First-principles data

Calculations on CrB-type strontium monosilicide with DFT (r2SCAN) yield an average volume per atom of 27.7 Å³ per atom. In experiments on SrSi (Cmcm), the volume is 27.64 Å³/atom (diffraction).
Calculations on Pb2MgSe2Te (I4/mmm) with DFT (r2SCAN) yield a theoretical minimum direct energy gap of 1.390 eV.
Calculations on ordered K₀.₅Na₁.₅O (Pn3̄m) with DFT-PBE yield a CBM effective mass of 0.33 m_e.
With DFT (r2SCAN), we obtain for barium ruthenium tantalum oxide (Ba₂RuTaO₆) (Fm3̄m) a magnetic moment of 0.10 μ_B/atom.
Calculations on W₂RuAl₅ intermetallic (P4/mmm) with MACE-MPA-0 (machine-learned potential) yield a lowest zone-centre optic mode frequency (negative when imaginary) of -83.31 1/cm.
With DFT-PBE, we obtain for Al₃P₂Sb (I4̄m2) an average volume per atom of 24.0 Å³ per atom.
Calculations on titanium disulphide (P3̄m1) with PBE+D3(BJ) yield an average volume per atom of 17.9 Å³ per atom. Experimentally, it has a volume of 19.14 Å³/atom (diffraction).
Calculations on CsPt₂Zn₂ intermetallic (I4/mmm) with DFT (r2SCAN) yield a formation energy of -0.19 eV/atom.
Calculations on A15 Nb₃Ir (in the Nb₃Au lattice) with DFT-PBEsol yield an electron-phonon resistivity at 300 K of 40.5 μΩ cm.
Calculations on LaYSeS₂ (Cmc2₁) with r2SCAN+rVV10 yield an average volume per atom of 25.2 Å³ per atom.
With DFT (r2SCAN), we obtain for lanthanum beryllium oxide (La₂BeO₄) (P2₁/c) a magnetic moment of 0.00 μ_B/atom.
With r2SCAN with spin-orbit coupling, we obtain for Rb₃HfSbS₂ (Cm) a VB-edge spin splitting Δv from r2SCAN of 32 meV, a r2SCAN Rashba coefficient αR at the valence band maximum of 0.98 eV Å, a fraction of the valence-band-edge spin texture along a single axis (r2SCAN) of 100 %, a CBM spin splitting (r2SCAN) of 20 meV and a r2SCAN Rashba coefficient αR at the CBM of 0.61 eV Å.
Calculations on K3BAs2 (C2/c) with r2SCAN+rVV10 with independent particles and HSE06's gap yield an ion-clamped dielectric constant within the independent-particle approximation (IPA) of 4.96, a difference in optical absorption threshold between polarizations of 0.37 eV, a theoretical maximum solar cell efficiency for a film 500 nm thick of 8.4 % and an abs. coeff. (589 nm) of 0.00 per μm.
With DFT (r2SCAN), we obtain for dizinc titanate (P4₁22) (temperature: 300) a largest eigenvalue of κ_lat (r2SCAN, phonon BTE, T = 300 K) of 5.18 W m-1 K-1, a mean κ_lat at 300 K with no phonon–isotope scattering (r2SCAN phonon BTE) of 5.02 W m-1 K-1, a four-phonon (4ph) share of scattering among the phonons responsible for heat transport at 300 K from the Peierls–Boltzmann equation in r2SCAN of 9 % and a phonon MFP at 50% of cumulative κL at 300 K from the Boltzmann transport equation with r2SCAN of 86.9 nm.
Calculations on lanthanum yttriate (R3̄c) with HSE06@PBE yield a theoretical band gap of 5.98 eV.
Calculations on dinickel boride (I4/mcm) with r2SCAN+rVV10 yield an average volume per atom of 8.5 Å³ per atom. Experiment gives Ni2B (I4/mcm) a volume of 8.82 Å³/atom (diffraction).
With DFT-PBEsol, we obtain for rock-salt ZrC (Fm-3m) a C44 of 152.9 GPa, a Poisson's ratio (Hill) of 0.212, an aggregate compressional wave velocity VP of 8.282 km/s, an aggregate shear-wave velocity VS of 5.007 km/s and a Debye temperature (elastic) of 705.5 K. As measured, it has a C44 of 159.3 GPa (single crystal, 298 K, carbon-deficient, ZrC0.89 to ZrC0.94), a Poisson's ratio of 0.19 (cubic), a longitudinal speed of sound of 8.24 km/s (298 K) and a Debye temperature of 700 K (from elastic constants, per gram-atom basis, average or preferred value).
Calculations on ScP3O9 (Cc) with r2SCAN+rVV10 yield a density of 2.78 g cm⁻³, an E_compound − E_competing phases of -64 meV per atom and a cohesion energy of 5.83 eV/atom. In experiments on ScP3O9 (I-43d), the density is 2.48 g/cm³.
With DFT-PBEsol, we obtain for PtCuAl₂ intermetallic (P3m1) a lowest zone-centre optic mode frequency (negative when imaginary) of 80.56 1/cm, a phonon-limited in-plane resistivity ρab at 300 K of 9.211 μΩ cm, a phonon-limited resistivity along the c axis at 300 K of 7.100 μΩ cm, an electron-phonon interaction constant lambda of 0.311 and an electronic mean free path ℓ at 300 K of 13.60 nm.
With hybrid DFT (HSE06), we obtain for potassium actinium oxide (KAcO₂) (R3̄m) a formation energy of -2.59 eV/atom.
Calculations on cesium palladium selenide (Cs₂PdSe₄) (C2/m) (start: r²SCAN) with G0W0 from r2SCAN yield a smallest direct quasiparticle gap from G0W0 on top of r2SCAN of 1.77 eV and a direct QP gap minus fundamental QP gap (G_0W_0 from r2SCAN) of 0.12 eV.
Calculations on Ba₃Zr₂O₅(O₂)₂ (Cmc2₁) with r2SCAN+rVV10 yield a magnetic moment of 0.00 μ_B/atom.
Calculations on indium protactinium oxide (InPaO₄) (C2/c) with r2SCAN+rVV10 yield a density of 8.89 g cm⁻³ and a cohesion energy of 6.55 eV/atom.
Calculations on potassium tin arsenide (KSn₃As₃) (Pnma) with r2SCAN+rVV10 yield an average volume per atom of 29.0 Å³ per atom.
With PBEsol, we obtain for Al2O3: α-Al2O3 with 1 Hf, 2 O and 1 H added, and 1 Al removed, in charge state +2, structure 84e5d9 an E − E_initial of 0.76 eV.
With hybrid DFT (HSE06), we obtain for Na₄CO₄ (C2/c) a theoretical band gap of 4.89 eV.
With DFT-PBE, we obtain for the (010) facet of Fe₄Ni intermetallic (Fmmm) (thickness t = 4.0 Å) a mean nearest-neighbour distance of 2.413 Å, a slab thickness d between the centres of the outermost atoms of 1.956 Å and a separation of the closest pair of atoms of 2.357 Å.
Calculations on LuYAl2O6 (Pmc21) (temperature: 300, grain: 20, mass of: Y, mass: 175.0) with Boltzmann equation in r2SCAN, with Y's mass set to 175 yield a relative coherence contribution to the lattice thermal conductivity at 300 K (BTE, r2SCAN, one element's mass changed) of 5 %, a four-phonon contribution to the total scattering rate of heat-carrying phonons at 300 K with one element's mass modified (BTE, r2SCAN) of 5 %, a κ-weighted median phonon MFP at 300 K with mass substitution on one element (Boltzmann transport, r2SCAN meta-GGA) of 96.8 nm and an orientationally averaged lattice thermal conductivity κ_lat with boundary scattering in 20 nm grains and the mass of one element changed (r²SCAN-BTE, T = 300 K) of 3.60 W m-1 K-1.
Calculations on strontium lanthanum telluride (SrLa₃Te₂) (I4mm) with DFT-PBE yield a magnetic moment of 0.00 μ_B/atom.
Calculations on Na3VO4 (Pmn21) with r2SCAN+rVV10 yield a formation energy of -2.36 eV/atom. As measured, Na3VO4 (cubic) has a formation enthalpy of -1841.4 kJ/mol, or -2.3856 eV/atom (298 K).
With hybrid DFT (HSE06), we obtain for AgAsTeO₆ (Imma) a theoretical Eg (direct) of 0.87 eV.
With hybrid DFT (HSE06), we obtain for half-Heusler HfNiSi a theoretical band gap of 0.91 eV.